Crystal  Space group  System  Method  Remark  Result  experiment
Ga3AlPAs3  Amm2  -  DFT-HSE06  without LO-TO splitting  highest optical phonon frequency at Γ 382 cm⁻¹  -
monoclinic Li3MnSiO4(CO3)  P2_1/m  -  DFT-HSE06  -  largest sphere-integrated Mn moment magnitude 3.31 μB  -
triclinic ordered Sr0.5Ca0.5AlSiN3  P1  -  DFT-r2SCAN  -  main Raman peak position 288 cm⁻¹; percent area of the most intense Raman band 20; differential Raman cross section per unit volume of the strongest line 28 ×10⁻⁹ per cm per sr; Raman scattering efficiency integrated over the whole spectrum 140 ×10⁻⁹ per cm per sr; orientationally averaged clamped-ion permittivity 4.48  -
orthorhombic Ba4CuPdSi6  Fmm2  -  DFT-HSE06  -  average volume per atom 25 A^3/atom  -
orthorhombic CdZn2Se3  Imm2  -  DFT-PBEsol  -  lowest zone-center optical phonon frequency (negative if imaginary) 49.45 cm⁻¹; mean phonon thermal conductivity κ_ph at a temperature of 300 K 7.636 W/mK; directionally averaged lattice thermal conductivity at 300 K without isotope scattering 7.833 W/mK  -
orthorhombic RhPt3Al  Cmcm  -  DFT-r2SCAN  -  avg. Im ε_inter for λ from 800 to 2500 nm 59  -
monoclinic ZnScF5  C2/c  electrons  r2SCAN with spin–orbit coupling  -  largest ratio of power factor to scattering time at 300 K 3.3 ×10¹⁰ W/(m K² s); largest ratio of power factor to scattering time at 600 K 7.6 ×10¹⁰ W/(m K² s); largest ratio of power factor to scattering time at 900 K 11 ×10¹⁰ W/(m K² s)  -
monoclinic NpAmO5  C2/c  -  DFT-r2SCAN  -  average volume per atom 15 A^3/atom  -
cubic Sr(NO3)2 (strontium dinitrate)  Pa-3  -  SCAN  -  elastic tensor component C33 51.1 GPa; elastic tensor component C44 20.4 GPa; elastic tensor component C66 20.4 GPa  C44 = 15.9 GPa (293 K, ultrasonic)
hexagonal Mg5Zn  P-6m2  -  mBEEF  -  enthalpy of formation 0.0 eV per atom  -
tetragonal MoMnIr2  P4/mmm  -  DFT-r2SCAN  -  imaginary dielectric function ε_2 (interband only) at 3 eV 32; imaginary dielectric function ε_2 (interband only) at 5 eV 9.1  -
amorphous La2O3  -  interstitial C, mean over sites  DFT-HSE06  this method failed its lab check; a learned potential made the glass; often metastable  (+1/−1) defect level above the top of the valence band 3.42 eV; (+1/−1) defect level below the bottom of the conduction band 1.37 eV; (0/−2) defect level above the top of the valence band 3.36 eV; (0/−2) defect level below the bottom of the conduction band 1.43 eV  -
RbPO3  P21/c  -  DFT-r2SCAN  -  EFG tensor eigenvalue V_zz for Rb 2.38 ×10²¹ V/m²; η of the EFG at Rb 0.35; magnitude of e²qQ/h at the Rb site 7.68 MHz; highest Rb NQR frequency 3.92 MHz; EFG tensor eigenvalue V_zz for P -8.13 ×10²¹ V/m²; η of the EFG at P 0.59  -
monoclinic Mg2TiTa2N6  C2/m  holes  HSE06 with spin–orbit coupling  -  S (600 K, doping 1e+18 cm⁻³) 611 μV/K; S (600 K, doping 1e+19 cm⁻³) 415 μV/K; S (600 K, doping 1e+20 cm⁻³) 238 μV/K; S (600 K, doping 1e+21 cm⁻³) 116 μV/K  -
CaSO4  I41/amd  -  DFT-r2SCAN  -  Pugh ratio (K/G) 2.34; longitudinal sound velocity v_L 6.47 km s⁻¹; shear wave velocity 3.38 km s⁻¹; average speed of sound 3.78 km s⁻¹; Debye temperature 487 K; minimum lattice thermal conductivity 1.4 W/mK  CaSO4 (anhydrite, Cmcm): longitudinal speed of sound = 5.64 km/s (isotropic polycrystalline average), transverse speed of sound = 3.37 km/s (isotropic polycrystal average)
Ir0.492Rh0.508  Fm-3m  random alloy  DFT-r2SCAN  -  average first-neighbour Ir–Ir interatomic distance 2.70 Å; ⟨d_NN(Ir–Rh)⟩ 2.70 Å; average first-neighbour Rh–Rh interatomic distance 2.70 Å  -
SrCa2Cl6  P-31m  -  r2SCAN+rVV10  -  electron effective mass in the ab plane 0.83 m_0; electron effective mass along the c axis 1.3 m_0  -
monoclinic Na2UO4 (sodium monouranate)  P2/m  -  r2SCAN+rVV10  -  K_0 46 GPa  -
trigonal MgHg2Zn3Te6  P3m1  -  DFT-PBEsol  -  K_0 44 GPa  -
cubic Rb3AsS4 (rubidium thioarsenate)  I-43m  -  DFT-HSE06  -  theoretical direct band gap 3.470 eV; orientationally averaged effective hole mass (harmonic average) 1.897 m_0  -
CuAu-type copper indium disulfide  -  uniaxial strain ∥ [110]: +0.5%  DFT-r2SCAN  -  median energy of optical transitions 4.531 eV; E(ε) − E(0) 0.062 meV per atom; uniaxial stress σ (positive in tension) 0.219 GPa  -
monoclinic Mg3In2Sn3  C2  -  DFT-r2SCAN  -  resistivity × MFP, worst axis 19.0 ×10⁻¹⁶ Ω m²  -
trigonal CsRbZrF6  P-31c  -  DFT-r2SCAN  -  Bader volume averaged over Cs sites 38.2 Å3; Bader volume averaged over Rb sites 27.0 Å3; Bader volume averaged over Zr sites 9.8 Å3; Bader volume averaged over F sites 18.7 Å3  -
hexagonal cadmium(II) selenide  -  uniaxial strain ∥ [1-100]: +1.2%  DFT-HSE06  -  theoretical band-gap energy 1.5 eV  unstrained CdSe (hexagonal, P63mc): band gap = 1.74 eV
SnGeSeTe  P21/m  -  DFT (LDA)  -  lowest zone-center optical phonon frequency (negative if imaginary) 31.43 cm⁻¹  -
LiFeP2O7  P21  -  DFT-HSE06  -  theoretical minimum vertical gap between the valence and conduction bands 4.17 eV  optical gap = 2.58 eV (single crystal, absorption edge in optical transmission)
NiMnSb (111)/Sc2O2S (0001) contact  -  -  r2SCAN+rVV10 with HSE06 band edges  this method failed a lab check: a barrier's change between two metals on one substrate  n-type SBH 1.06 eV; p-type SBH 2.18 eV  -
monoclinic Y2RuO6  P2_1/c  -  DFT-r2SCAN  -  average on-site plus induced spin moment μ_s per Ru 2 μB  -
orthorhombic MgFeZn  Imma  -  DFT-r2SCAN  -  EFG tensor eigenvalue V_zz for Zn -7.68 ×10²¹ V/m²; η of the EFG at Zn 0.28; magnitude of e²qQ/h at the Zn site 22.6 MHz; highest Zn NQR frequency 6.69 MHz  -
hexagonal ordered InTe0.5Se0.5  P-6m2  Se vacancy defect, under the most favorable growth conditions for the defect  r2SCAN+rVV10 with HSE06 band edges  -  defect formation energy of the +1 charge state for E_F at the valence band edge 1.97 eV; defect formation energy of the 0 charge state for E_F at the valence band edge 1.60 eV; defect formation energy of the -1 charge state for E_F at the valence band edge 2.22 eV  -
Tb4MgIr  F-43m  -  DFT-r2SCAN  -  average Bader charge of Tb 0.82 e; average Bader charge of Ir -2.58 e  -
monoclinic C8H7N3OS  P2_1/c  -  r2SCAN+rVV10  -  enthalpy of formation -0.1 eV per atom  -